{"compound": "Ba2ZnNbO6", "space_group": "Fm-3m", "method": "hybrid DFT (HSE06)", "sizes of the largest moments within atomic spheres (O) [μB]": 0.16}
{"compound": "CaFe(SO4)2", "space_group": "C2/m", "method": "hybrid DFT (HSE06)", "sizes of the largest moments within atomic spheres (Fe) [μB]": 3.51}
{"compound": "K2CuSi4O10", "space_group": "P21/m", "method": "hybrid DFT (HSE06)", "sizes of the largest moments within atomic spheres (Cu) [μB]": 0.77}
{"compound": "TbMnO3", "space_group": "Pnma", "experiment": "ordered moment 3.9 μB (single crystal, for Mn, 15 K, neutron diffraction)", "method": "hybrid DFT (HSE06)", "remark": "4f moments left out", "sizes of the largest moments within atomic spheres (Mn) [μB]": 3.33}
{"compound": "Tl2NbBr4F2", "space_group": "I4/mmm", "method": "hybrid DFT (HSE06)", "sizes of the largest moments within atomic spheres (Nb) [μB]": 0.41}
{"compound": "NiSiF6·6H2O", "space_group": "R-3", "method": "hybrid DFT (HSE06)", "sizes of the largest moments within atomic spheres (Ni) [μB]": 1.75}
{"compound": "Na2ScIrO6", "space_group": "I4/m", "method": "hybrid DFT (HSE06)", "sizes of the largest moments within atomic spheres (Ir) [μB]": 0.74, "sizes of the largest moments within atomic spheres (O) [μB]": 0.23}
{"compound": "MgCo(OH)2Cl2", "space_group": "P3m1", "method": "hybrid DFT (HSE06)", "sizes of the largest moments within atomic spheres (Co) [μB]": 2.62}
{"compound": "Cd2FeI6", "space_group": "C2/m", "method": "hybrid DFT (HSE06)", "sizes of the largest moments within atomic spheres (Fe) [μB]": 3.67}
{"compound": "Cs2Mn(SO4)F3", "space_group": "P21/c", "method": "hybrid DFT (HSE06)", "sizes of the largest moments within atomic spheres (Mn) [μB]": 3.27}
{"compound": "Ca2UF8", "space_group": "I4/mmm", "method": "hybrid DFT (HSE06)", "sizes of the largest moments within atomic spheres (U) [μB]": 1.72}
{"compound": "FeCr(PO4)2", "space_group": "P21/m", "method": "hybrid DFT (HSE06)", "sizes of the largest moments within atomic spheres (Fe) [μB]": 4.00, "sizes of the largest moments within atomic spheres (Cr) [μB]": 2.42}